According to r2SCAN+rVV10, Sr2MgBr6 [P21/c, #14] has a field gradient Vzz (Sr) of -3.00 ×10²¹ V/m², a field gradient's asymmetry (Sr) of 0.28, a quadrupole coupling size (Sr) of 22.1 MHz, a highest NQR line (Sr) of 3.66 MHz, a field gradient Vzz (Mg) of 0.60 ×10²¹ V/m² and a field gradient's asymmetry (Mg) of 0.92.
According to PET-MAD-S 1.6+D3(BJ) (machine-learned potential), KAgF6 [R-3m, #166] has a lowest optical phonon at the zone centre (negative if imaginary) of -94.62 cm⁻¹.
At the r2SCAN with HSE06 band edges level, a substitutional fluorine impurity at the oxygen site in orthorhombic lanthanum yttrium oxide (site 8d at 0.19 0.57 0.69) (remark: further charges may be stable) shows a transition level above valence band (+1/0) of 5.33 eV, a transition level below conduction band (+1/0) of 0.98 eV, a transition level above valence band (0/-1) of 5.33 eV and a transition level below conduction band (0/-1) of 0.98 eV.
At the LDA+U level, V4SnB2Se [P-6m2] shows a volume of 12.9 Å³/atom.
According to DFT-r2SCAN, GdIrBN [P4/nmm, #129] has a field gradient Vzz (N) of -0.91 ×10²¹ V/m², a field gradient's asymmetry (N) of 0.00, a quadrupole coupling size (N) of 0.452 MHz and a highest NQR line (N) of 0.339 MHz.
According to r2SCAN+rVV10, CeH2Cl [P-3m1, #164] has a magnetisation of 0.18 T.
At the r2SCAN+rVV10 level, K4La3NpTe8 [R-3m, #166] shows an energy above hull of 0.0 meV/atom, a cohesive energy of 4.25 eV/atom, a density of 5.00 g/cm³ and a formation energy with spin-orbit coupling of -1.646 eV/atom.
According to r2SCAN+U, K2TlCeBr6 [P21/c, #14] has a field gradient Vzz (K) of 0.97 ×10²¹ V/m², a field gradient's asymmetry (K) of 0.77, a quadrupole coupling size (K) of 1.41 MHz, a highest NQR line (K) of 0.770 MHz, a field gradient Vzz (Tl) of -3.36 ×10²¹ V/m² and a field gradient's asymmetry (Tl) of 0.52.
At the DFT-r2SCAN level, KTaSiS5 [P-1, #2] shows a bulk over shear modulus of 1.68, a longitudinal sound speed of 3.33 km/s, a transverse sound speed of 1.92 km/s, a mean sound speed of 2.13 km/s, a Debye temperature of 218 K and a minimum lattice thermal conductivity of 0.47 W/(m K).
According to DFT-r2SCAN, Pd4Ag2Au5 [P-1, #2] has a shear modulus of 40.8 GPa, a Young's modulus of 113 GPa, a Poisson ratio of 0.38, a density of 14.9 g/cm³, a hydrostatic bulk modulus of 155 GPa and a universal anisotropy index of 0.94.
At the DFT-r2SCAN level, ordered Sr0.25Ca0.75F2 [Pm-3m, #221] (at 300 K) shows a cubic forces at classical thermal displacements percent of harmonic of 20, a four phonon percent of heat carrying phonons scattering of 10 and a tunnelling percent of conductivity of 11.
According to r2SCAN with spin–orbit coupling, Cu2HgGeSe2S2 [C2] (remark: The undoped crystal's own electrons and holes change the coefficient by 10 μV/K or more up to 10¹⁹ per cm³ at 300 K, up to 10²⁰ at 600 K and up to 10²⁰ at 900 K, and the second set's often at heavier doping and lower temperature too. Those values, of which some even have their sign reversed, hang on the gap, and on giving electrons and holes the same relaxation time. r2SCAN usually makes a gap too narrow. HSE06 gives these bands a gap of 0.74 eV) has a undoped carriers of each sign (300 K) of 5.3e+17 per cm³, a undoped carriers of each sign (600 K) of 4e+18 per cm³ and a undoped carriers of each sign (900 K) of 1.3e+19 per cm³.
According to DFT-PBEsol, LuScAl2O6 [R3, #146] has a bulk modulus of 175 GPa.
At the r2SCAN+D3(BJ) level, NbV3O10 [Pm] (remark: doubtful) shows a mean electron effective mass of 1.79 m_e.
At the DFT-r2SCAN level, ScCu2Si [Cmcm] shows a mean Bader charge (Sc) of 1.60 e, a mean Bader charge (Cu) of -0.52 e and a mean Bader charge (Si) of -0.56 e.
According to DFT-r2SCAN, Li3PuS3 [R-3, #148] has an electron density of states mass of 8.2 m_e, an effective density of conduction states at 300 K of 5.9e+20 per cm³, a distance to the next conduction band of its spin of 0.00 eV, a distance to the conduction bottom of the other spin of 1.51 eV, a hole mass of 19 m_e and a hole density of states mass of 11 m_e.
According to DFT-r2SCAN, Sr3Pd2Pt2Ga4 [P-3m1, #164] has a colour CIELAB (L*) of 85, a colour CIELAB (a*) of -4, a colour CIELAB (b*) of 9 and a colour CIELAB (C*) of 9.
At the DFT-r2SCAN level, iron trigallide (FeGa3) [P42/mnm, #136] shows an elastic constant (C11) of 219 GPa, an elastic constant (C12) of 71.8 GPa, an elastic constant (C13) of 82.2 GPa, an elastic constant (C33) of 161 GPa, an elastic constant (C44) of 89.5 GPa and an elastic constant (C66) of 88.8 GPa.
At the DFT-r2SCAN level, the (110) facet of brownmillerite barium indate (top layer half a plane of In, then BaO) shows a mean surface energy of 0.97 J/m² and a mean tensile surface stress averaged over directions of 0.3 N/m.
At the r2SCAN shifted to the HSE06 gap level, YAgO3 [Pbcm, #57] shows an onset of direct absorption at 1 per μm of 3.05 eV, a theoretical onset above band gap of 0.05 eV, an onset of direct absorption at 10 per μm of 3.27 eV, a direct absorption at 589 nm of 0.00 per μm and an efficiency of an ideal solar cell 0.5 μm thick by direct absorption of 4.1 %.
At the r2SCAN+rVV10 level, W3MoSe4S4 [P3m1] shows a vibrational free energy (50 K) of 44 meV/atom, a vibrational free energy (100 K) of 42 meV/atom, a vibrational free energy (200 K) of 29 meV/atom, a vibrational free energy (298 K) of 7 meV/atom, a vibrational free energy (600 K) of -102 meV/atom and a vibrational free energy (1000 K) of -305 meV/atom.
According to optPBE-vdW, Nb2CoIrNi8 [P-4m2, #115] (+1.6% uniaxial strain along [100], other dimensions held) has a net magnetic moment of 0.24 μB/atom.
According to DFT-HSE06, α-PbO2-type magnesium fluoride has a theoretical least direct gap of 9.66 eV and a theoretical band gap with spin-orbit coupling of 9.66 eV. When MgF2 (P42/mnm) is measured, the band gap is 12.4 eV (reflectance) and the band gap is 12.2 eV.
At the r2SCAN with HSE06 band edges level, N on O's site in YAlO3 [Pnma] (site 8d at 0.21 0.54 0.71) (remark: further charges may be stable) shows a zero phonon line (electron capture at charge 0) of 4.87 eV.
According to DFT-r2SCAN, Fe6CoGe [R-3m, #166] has a shear modulus of 70.0 GPa, a Young's modulus of 185 GPa, a Poisson ratio of 0.32, a density of 8.20 g/cm³, a hydrostatic bulk modulus of 169 GPa and a universal anisotropy index of 3.1.
At the r2SCAN+U level, RbMnPuCl6 [P-31c, #163] shows an energy above hull of 22 meV/atom and a density of 3.35 g/cm³.
At the r2SCAN+rVV10 level, RbLi2PSe4 [I-42m, #121] shows a mean Bader basin volume (Rb) of 25.5 Å³, a mean Bader basin volume (Li) of 4.3 Å³, a mean Bader basin volume (P) of 14.8 Å³ and a mean Bader basin volume (Se) of 38.6 Å³.
According to r2SCAN+rVV10, BiCuSe2 [Pnma] has a field gradient Vzz (Bi) of -31.7 ×10²¹ V/m², a field gradient's asymmetry (Bi) of 0.26, a quadrupole coupling size (Bi) of 324 MHz, a highest NQR line (Bi) of 53.7 MHz, a field gradient Vzz (Cu) of -0.33 ×10²¹ V/m² and a field gradient's asymmetry (Cu) of 0.30.
According to SCAN+rVV10, In6P5As [P-4m2, #115] has a formation energy of -0.31 eV/atom.
According to DFT-r2SCAN, Ba4B11O20F [Cmc21, #36] has an energy above hull of 0.0 meV/atom, a cohesive energy of 6.62 eV/atom and a density of 3.83 g/cm³.
At the DFT-r2SCAN level, SrMg2Ag3 [Cmcm, #63] shows a resistivity times mean free path along worst axis of 22.9 ×10⁻¹⁶ Ω m².
At the DFT-r2SCAN level, barium metatantalate (BaTa2O6) [P-31m, #162] shows a lowest optical phonon at the zone centre (negative if imaginary) of 19.27 cm⁻¹.